1. Y4Zn2InAl [R-3m]: r2SCAN meta-GGA bulk modulus B_0 65 GPa
2. tetragonal CrGeMoO6 [P4_2nm, #102]: r²SCAN+U bulk modulus B_0 249 GPa
3. orthorhombic Sc6Co2Rh [Immm, #71]: r2SCAN meta-GGA bulk modulus B_0 87 GPa
4. monoclinic Ga5Al3GeO14 [Cm, #8]: r2SCAN meta-GGA bulk modulus B_0 188 GPa
5. orthorhombic YMoO3 [Pnma, #62]: r²SCAN+U bulk modulus B_0 186 GPa
6. diopside (calcium magnesium metasilicate), at the r²SCAN equilibrium geometry: AFQMC, under hydrostatic pressure (remark: in a supercell of 20 atoms, carried to the infinite crystal by the RPA) bulk modulus B_0 112 GPa [experiment: bulk modulus = 114.6 GPa (Brillouin scattering)]
7. Cu3AgGe2S4Te2 [P1]: MACE-MPA-0 (machine-learned potential) bulk modulus B_0 50 GPa
8. BeHCl [Cmc21]: r²SCAN+rVV10 bulk modulus B_0 21 GPa
9. monoclinic KBaB5O9 [P2_1/c, #14]: r2SCAN meta-GGA bulk modulus B_0 36 GPa
10. tetragonal Ti3MnSb2 [P4/nmm, #129]: r2SCAN meta-GGA bulk modulus B_0 88 GPa
11. Ge2Si2O7 [C2/c]: r2SCAN meta-GGA bulk modulus B_0 105 GPa
12. tetragonal Ba3Bi2O6 [I4/mmm, #139]: r²SCAN+rVV10 bulk modulus B_0 82 GPa
13. TiGeO4 [P21/c]: r2SCAN meta-GGA bulk modulus B_0 244 GPa
14. hexagonal Nb2PtAl3 [P6_3/mmc, #194]: r²SCAN+rVV10 bulk modulus B_0 183 GPa
15. cubic TiRuRhGa [F-43m, #216]: r2SCAN meta-GGA bulk modulus B_0 230 GPa
16. YAgGa6 [P4/mmm]: r2SCAN meta-GGA bulk modulus B_0 77 GPa
17. ReO3-type scandium fluoride: r2SCAN meta-GGA bulk modulus B_0 99 GPa [experiment: bulk modulus = 61 GPa (290 K, neutron powder diffraction)]
18. tetragonal CH4N2Se [P4/nmm, #129]: r²SCAN+D3(BJ) bulk modulus B_0 22 GPa
19. TiV3N4 [Pm-3m]: r2SCAN meta-GGA bulk modulus B_0 281 GPa
20. TiZn6 [R-3m]: r2SCAN meta-GGA bulk modulus B_0 94 GPa
21. ScWF6 [Fm-3m]: optB88-vdW bulk modulus B_0 102 GPa
22. Ta4AlC3 MAX phase: HSEsol bulk modulus B_0 267 GPa [experiment: bulk modulus = 261 GPa (powder, anvil cell compression)]
23. monoclinic indium sulfide [C2/m, #12]: r2SCAN meta-GGA bulk modulus B_0 61 GPa [experiment: In2S3 (I41/amd): bulk modulus = 57 GPa (powder, 300 K, synchrotron X-ray diffraction in a diamond anvil cell)]
24. triclinic CaMg8Zn3Te12 [P1, #1]: r²SCAN+rVV10 bulk modulus B_0 40 GPa
25. cubic Ga4AsBi3 [P-43m, #215]: HISS bulk modulus B_0 53 GPa
26. GaAl4Sb5 [Imm2]: r²SCAN+rVV10 bulk modulus B_0 57 GPa
27. rhombohedral Ba7Al(BO3)6 [R-3, #148]: r2SCAN meta-GGA bulk modulus B_0 69 GPa
28. cubic ScCoNiAl [F-43m, #216]: r2SCAN meta-GGA bulk modulus B_0 134 GPa
29. tetragonal Sr3YIn4 [P4/mmm, #123]: r2SCAN meta-GGA bulk modulus B_0 36 GPa
30. tetragonal Cs4TlF5 [I4, #79]: PET-MAD-S 1.6 (machine-learned potential) bulk modulus B_0 23 GPa
31. tetragonal CdBeZn2O4 [I-42m, #121]: PBE0 bulk modulus B_0 149 GPa
32. B2 YMg [Pm-3m]: HSE06 hybrid DFT bulk modulus B_0 44 GPa [experiment: bulk modulus = 42 GPa (Voigt average from measured stiffnesses)]